| compound | symmetry | case | method | computed min. direct gap [eV] | expt. |
|---|---|---|---|---|---|
| HfSeS | P-3m1, No. 164 | - | PBEsol0 | 2.378 | - |
| half-Heusler ZrCoAs | - | - | LDA | 1.956 | - |
| CaAl2Si2-type BaCd2As2 | - | - | r2SCAN+D3(BJ) | 0.777 | band gap 0.4 eV (CaAl2Si2-type trigonal, ceramic, four-probe electrical resistivity versus temperature) |
| rock-salt SrS | Fm-3m | -1.5% biaxial strain in the (001) plane | PBEsol | 2.683 | unstrained SrS (NaCl structure, Fm-3m): smallest direct gap 4.83 eV (2 K, at X) |
| wurtzite AlN | - | -2.25% uniaxial deformation along [11-20], cell otherwise fixed | rSCAN | 5.233 | unstrained AlN (2H, P63mc): band gap 6.2 eV (direct) |
| ordered ZnS0.5Se0.5 | P-4m2, No. 115 | - | PBEsol | 1.543 | - |
| ordered Hf0.5Ti0.5O2 | Pc, No. 7 | - | GW (G₀W₀@PBE) | 4.683 | - |
| alpha-AlF3 | R-3c | at 10 GPa | HSE06 | 11.12 | AlF3 (R-3c) at ambient pressure: band gap 11.0 eV (approximate value) |